| Formula | Symmetry | Case | Theory | Result | observed |
|---|---|---|---|---|---|
| orthorhombic strontium phosphide Sr3P | Pnma, #62 | - | r²SCAN+rVV10 | convex hull distance ΔE_hull 81 meV/atom; E_coh 3.07 eV per atom; density of states at the Fermi level 0.13 per eV per atom; band-structure Sommerfeld coefficient γ_band 1.24 mJ/(mol K²); density 3.17 g/cc | - |
| KNi2S2 | I4/mmm | - | PBEsol+DMFT at 600 K with a fixed double counting, paramagnetic | gap in the paramagnetic DMFT spectral function 0.0 eV; mass renormalisation factor within DMFT 1.78; DMFT electronic specific heat coefficient per formula unit 25.3 mJ/(mol K²); largest instantaneous local magnetic moment along one axis from DMFT 1.08 Bohr magnetons; largest long-lived local moment along one axis in paramagnetic DMFT 0.33 Bohr magnetons | band gap = 0 eV (a metal, no gap), Sommerfeld coefficient = 68 mJ/(mol K²) (from 1.8 to 20 K, from the heat capacity, on a polycrystal) |
| tetragonal PaAgSbN | P4/nmm, #129 | - | DFT (r2SCAN) | convex hull distance ΔE_hull 0.0 meV/atom; E_coh 5.23 eV per atom; density of states at the Fermi level 0.09 per eV per atom; band-structure Sommerfeld coefficient γ_band 0.88 mJ/(mol K²); density 10.07 g/cc; energy of formation including the spin-orbit interaction -1.101 eV per atom | - |
| monoclinic Ni7Cu2 intermetallic | C2/m, #12 | - | PBEsol+DMFT | electronic heat capacity coefficient 137.97 mJ/(mol K²) | - |
| Y3Ru4Sb | R-3m | - | PBEsol+DMFT | electronic heat capacity coefficient 10.720 mJ/(mol K²) | - |
| monoclinic BaNiAtO6 | C2, #5 | - | r²SCAN+U | S_vib(50 K) 20.7 J/(mol K); S_vib(100 K) 60.3 J/(mol K); S_vib(200 K) 135.9 J/(mol K); S_vib(298 K) 198.9 J/(mol K); S_vib(600 K) 334.8 J/(mol K); S_vib(1000 K) 444.6 J/(mol K) | - |
| trigonal nickel copper tin antimonide Ni6Cu3Sn2Sb | P-3m1, #164 | - | PBEsol+DMFT | electronic heat capacity coefficient 17.02 mJ/(mol K²) | - |
| tetragonal Mg2LiNi intermetallic | P4/mmm, #123 | on the lattice of Mg2PdNi | PBEsol+DMFT | electronic heat capacity coefficient 4.660 mJ/(mol K²) | - |